Calculated properties

CdCl2-type FeCl2 by optB86b-vdW (remark: in its own antiferromagnetic order) => magnetic moment 0.0 μB/atom [observed: saturation moment per atom = 1.467 μB (single crystal, in a saturating field, 4.2 K, saturation magnetisation above the metamagnetic transition)]